Compound & Space group & System & Functional & Remark & Result & observed \\
\hline
WHo3B7 & Cmcm & - & r2SCAN & - & absorptive part of the interband relative permittivity at 0.5 eV 58; absorptive part of the interband relative permittivity at 0.75 eV 26; absorptive part of the interband relative permittivity at 1 eV 24; absorptive part of the interband relative permittivity at 1.25 eV 20; absorptive part of the interband relative permittivity at 1.5 eV 17; absorptive part of the interband relative permittivity at 2 eV 13 & - \\
Ni2MgO3 & Immm & - & r²SCAN+U & - & elastic shear modulus 117 GPa; E-modulus 294 GPa & - \\
C18H12N4 & P-1 & +3% biaxial strain in the (001) plane, other dimensions held & r²SCAN+rVV10 & doubtful & m_e* 1.62 m0 & - \\
BaSrMg2F8 & I-4 & electrons & HSE06+SOC & - & maximum S²σ/τ at 300 K 3.0 ×10¹⁰ W/(m K² s); maximum S²σ/τ at 600 K 8.5 ×10¹⁰ W/(m K² s); maximum S²σ/τ at 900 K 15 ×10¹⁰ W/(m K² s) & - \\
RuSnCa2O6 & P2_1/c & - & HSE06 & - & computed band gap 1.95 eV & - \\
SnZn4Pt3Sr2 & P-4m2 & - & r2SCAN & - & unscreened plasma energy of the conduction electrons 4.54 eV; lowest principal unscreened plasma frequency 2.82 eV; lowest volume plasmon energy E_p 12.30 eV; −Re(ε)/Im(ε) at a wavelength of 633 nm 0.33; solar energy absorption of an opaque layer 36 %; visible light transmission (VLT) through a 10 nm film 26 % & - \\
ZnBe2Se3 & Cc & interstitial H & r²SCAN with HSE06 band edges & - & E(+/-) - E_VBM 1.57 eV; E_CBM - E(+/-) 1.97 eV & - \\
IrSc3Y3Si2 & P-62m & - & r2SCAN & - & average imaginary part of the interband relative permittivity (800–2500 nm) 31 & - \\
SnAlSe & R-3m & p-type transport & HSE06+SOC & - & thermoelectric power (TEP) at 900 K with doping of 1e+18 per cubic centimetre -30 uV/K; thermoelectric power (TEP) at 900 K with doping of 1e+19 per cubic centimetre -30 uV/K; thermoelectric power (TEP) at 900 K with doping of 1e+20 per cubic centimetre -21 uV/K; thermoelectric power (TEP) at 900 K with doping of 1e+21 per cubic centimetre 26 uV/K & - \\
damaraite (Pb3O3HCl) & - & - & r²SCAN+rVV10 & - & in-plane electron mass 0.49 m0; electron density-of-states effective mass 0.53 m0; effective DOS N_c (T = 300 K) 9.7e+18 per cm³; energy separation between the two lowest conduction bands 0.56 eV; hole mass 2.4 m0; effective hole mass in the layer plane 5.1 m0 & - \\
TbHoNCl3 & C2/m & - & r²SCAN+rVV10 & - & volume per atom 22.0 Å^3/atom & - \\
Hg3S2Te & Cc & - & PBEsol & - & min. optical phonon freq. at Γ (imag. as negative) 22.04 cm^-1 & - \\
ordered SrZn2Ga0.5Al1.5 & P-4m2 & - & r2SCAN & - & hyperbolic bandwidth 0.00 eV; average imaginary part of the interband relative permittivity (800–2500 nm) 20 & - \\
LaAlCN2O2 & P3m1 & - & r2SCAN & - & formation enthalpy -1.66 eV per atom & - \\
GaYBa2S5 & P-1 & - & r²SCAN+rVV10 & without LO-TO splitting & highest phonon wavenumber at q = 0 (without LO–TO splitting) 380 cm^-1 & - \\
C15H13N3OS2 & P-1 & - & r²SCAN+rVV10 & - & m_n* at 12° to the bc-plane normal 1.9 m0; effective mass of electrons at an angle of 13° to the crystallographic b axis 5.9 m0; electron m* at 14° relative to the a–b plane normal 14 m0 & - \\
Ba2CsBr5 & P2_1/c & - & r²SCAN+rVV10 & - & electron density-of-states effective mass 0.69 m0; effective DOS N_c (T = 300 K) 1.4e+19 per cm³; energy separation between the two lowest conduction bands 0.18 eV; hole mass 5.8 m0; m*_DOS,h 4.9 m0; 300 K effective density of valence-band states N_V 2.7e+20 per cm³ & - \\
pseudocubic Si3P4 & P-43m & electrons & r²SCAN+SOC & The undoped crystal's own electrons and holes change the coefficient by 10 μV/K or more up to 10¹⁸ per cm³ at 600 K and up to 10¹⁹ at 900 K, and the second set's often at heavier doping and lower temperature too. Those values hang on the gap, and on giving electrons and holes the same relaxation time. r2SCAN usually makes a gap too narrow. HSE06 gives these bands a gap of 1.02 eV & thermoelectric power (TEP) at 900 K with doping of 1e+18 per cubic centimetre -11 uV/K; thermoelectric power (TEP) at 900 K with doping of 1e+19 per cubic centimetre -276 uV/K; thermoelectric power (TEP) at 900 K with doping of 1e+20 per cubic centimetre -252 uV/K; thermoelectric power (TEP) at 900 K with doping of 1e+21 per cubic centimetre -109 uV/K & - \\
UBi2O6 & Pca2_1 & - & HSE06 & - & computed min. direct gap 3.44 eV & - \\
Nb3AgO8 & P2_1/c & - & r2SCAN & - & energy above hull (E_hull) 0.0 meV atom⁻¹; crystal binding energy relative to isolated atoms 6.30 eV per atom; density 5.67 g/cc & - \\
MgO & - & - & AFQMC & - & B_0 156 GPa & bulk modulus = 162.8 GPa (rock salt, single crystal, 300 K, Brillouin light scattering with XRD) \\
Sr5BaSe3Te3 & Cm & - & HSE06 & - & computed band gap 2.52 eV & - \\
SnPuInBr6 & P-31c & - & r²SCAN+rVV10 & - & electron density-of-states effective mass 15 m0; effective DOS N_c (T = 300 K) 1.5e+21 per cm³; energy separation to the next conduction band of the same spin 0.00 eV; exchange splitting between the conduction band minima of the two spin channels 1.64 eV; hole mass 1.1 m0; m*_DOS,h 0.60 m0 & - \\
VBaCsS4 & Pnma & - & r²SCAN+rVV10 & - & elastic shear modulus 12.3 GPa; E-modulus 31.9 GPa; Poisson's ratio ν 0.30; density 3.69 g/cc; hydrostatic bulk modulus 26.3 GPa; universal anisotropy factor A_U 0.58 & - \\
Al2CoSi2 & C2/m & - & r2SCAN & - & % change in a per 1% change in cell volume 0.28; percentage b-axis strain at 1% volumetric strain 0.36; percent change in lattice parameter c per 1% change in volume 0.34 & - \\
PdSnF6 & R-3 & - & r2SCAN & - & N(E) within ~0.2 eV of E_F 0.899 states/eV per atom & - \\
Ba2TiGe2O8 & P4bm & - & r2SCAN & - & m_e* (∥ ab) 3.0 m0; electron effective mass along the c axis 12 m0 & - \\
Sn2CoY & P2_1/m & - & r2SCAN & - & formation enthalpy -0.39 eV per atom & - \\
Zn2SiO4-V & - & - & r2SCAN & - & elastic shear modulus 74.7 GPa; E-modulus 198 GPa; Poisson's ratio ν 0.33; density 5.35 g/cc; hydrostatic bulk modulus 186 GPa; universal anisotropy factor A_U 0.51 & density = 5.34 g/cm³ (beta (modified spinel)) \\
Zr5Al3 & I4/mcm & (101) surface, 12.0 Å film & MACE-MPA-0 (machine-learned potential) & - & surface energy 1.61 J m-2 & - \\
CdThNAs & R-3m & neutral Cd-on-Th antisite (CdTh), 32-atom simulation cell, with respect to the elemental phases & HSE06 & doubtful: it includes the strain energy of another functional's geometry & formation energy E_f 7.87 eV & - \\
Al2Y3 & P4/mbm & - & r2SCAN & - & principal component of the electric field gradient at the aluminum site -1.09 ×10²¹ V/m²; electric field gradient asymmetry η at the aluminum nucleus 0.94; absolute value of the nuclear quadrupole coupling constant of aluminum 3.85 MHz; highest Al NQR frequency 1.03 MHz & - \\